Simulation summary

[r2SCAN+rVV10] Sr2CaGeN (P4/mmm): electrons per atom (filled shells, Ge 4s) = 1.8, band centre from the Fermi level (filled shells, Ge 4s) = -7.04 eV, electrons per atom (filled shells, Ge 4p) = 4.0, band centre from the Fermi level (filled shells, Ge 4p) = -0.62 eV, electrons per atom (filled shells, N 2p) = 4.9, band centre from the Fermi level (filled shells, N 2p) = -1.06 eV
[r²SCAN] iron trigallide (P42/mnm): formation energy = -0.1 eV per atom; vs experiment: formation enthalpy = -99.2 kJ/mol (powder, 298 K, direct synthesis calorimetry)
[r²SCAN] FrIn(SeO4)2 (P-3): energy above hull = 0.0 meV/atom, density = 4.78 g/cm³, formation energy with spin-orbit coupling = -1.208 eV/atom
[r²SCAN] AgSnF6 (P-1), Sn-119 Mossbauer data: isomer shift against CaSnO3 or SnO2 (Sn) = -0.24 mm/s, quadrupole splitting (Sn) = 0.92 mm/s, field gradient Vzz (Sn) = -11.1 ×10²¹ V/m², field gradient's asymmetry (Sn) = 0.09
[r²SCAN] Pd4PtSn10 (R-3m): electrons per atom (filled shells, Sn 5p) = 2.5, band centre from the Fermi level (filled shells, Sn 5p) = -3.70 eV
[r2SCAN with the coupling to phonons] LaRhGe2 (Cmcm): Sommerfeld coefficient γ in r2SCAN, with any correction for spin-orbit coupling = 6.43 mJ/(mol K²)
[r²SCAN] S12A7 (I-4) (remark: signs depend on the cell's orientation): second-harmonic coefficient (d31) = 0.23 pm/V, second-harmonic coefficient (d14) = 0.08 pm/V
[r2SCAN+rVV10] CuCrTe4 (P2/m): magnetic moment = 0.0 μB per atom
[r²SCAN] scheelite-type strontium molybdate: lattice thermal conductivity in its best direction at 300 K by the Boltzmann equation in r2SCAN = 3.89 W/(m K)
[r2SCAN and r2SCAN+rVV10] ZrTiS6 (Pm) (remark: signs depend on the cell's orientation): Pockels coefficient (r11) = 0.14 pm/V, Pockels coefficient (r31) = -0.07 pm/V, Pockels coefficient (r53) = -0.02 pm/V, Pockels coefficient (r21) = 0.02 pm/V
[GGA-PBEsol] Cs2LiIrO6 (Fm-3m): electron effective mass = 0.84 electron masses
[r²SCAN] TiNiIn (P-62m): formation energy = -0.3 eV per atom